## O1 S3 Si2 [C2, no. 5]
DFT (r2SCAN) results
calculated band gap: 3.78 eV

## HgIn4Br4 [C2/m]
hybrid DFT (HSE06) results
calculated band gap: 1.58 eV

## Nb1 O4 P1 [I41/a, no. 88]
DFT (LDA) results
calculated band gap: 0.00 eV

## AuBr (aurous bromide) [C2/m, no. 12], using the AuI cell parameters
TASK results
calculated band gap: 1.84 eV

## Ba1 Mn2 N2 [P3, no. 143]
DFT (r2SCAN) results
calculated band gap: 0.06 eV

## PbTe0.114S0.886 [Fm-3m], random alloy
hybrid DFT (HSE06) results
calculated band gap: 0.85 eV

## F1 Se1 [P1, no. 1]
hybrid DFT (HSE06) results
calculated band gap: 1.80 eV

## Cd0.875Pd0.125Se [P63mc, no. 186], randomly mixed alloy
hybrid DFT (HSE06) results
remark: The cell didn't keep the structure that is given, since its atoms moved up to 1.1 Å from their sites and it was strained by 9%, so its values are those of a distorted form
calculated band gap: 1.00 eV

## TiMoAl [P63/mmc]
MS2 results
calculated band gap: 0.00 eV

## MgCdSSe [R3m], -0.75% uniaxial strain along [0001]
r2SCAN+D4 results
calculated band gap: 1.78 eV

## C2 Ti3 [R-3m, no. 166]
HISS+SOC results
calculated band gap: 0.00 eV

## Al1 Sn1 Ta6 [Pm-3, no. 200]
DFT (r2SCAN) results
calculated band gap: 0.00 eV

## Ag3AsO4 (trisilver arsenate) [P-43n, no. 218]
DFT (r2SCAN) results
calculated band gap: 0.09 eV
observed: optical gap 1.55 eV (from a Tauc plot for direct transitions, at an unstated temperature, by diffuse reflectance, on a powder)

## F2 Ge2 Ho3 Li1 O8 [C2/c, no. 15]
DFT (r2SCAN) results
remark: 4f levels left out
calculated band gap: 5.06 eV

## chalcopyrite silver aluminum ditelluride
revM06 results
calculated band gap: 3.58 eV
observed: band gap 2.3 eV

## Bi(TeO3)I [Pmn21]
hybrid DFT (HSE06) results
calculated band gap: 3.51 eV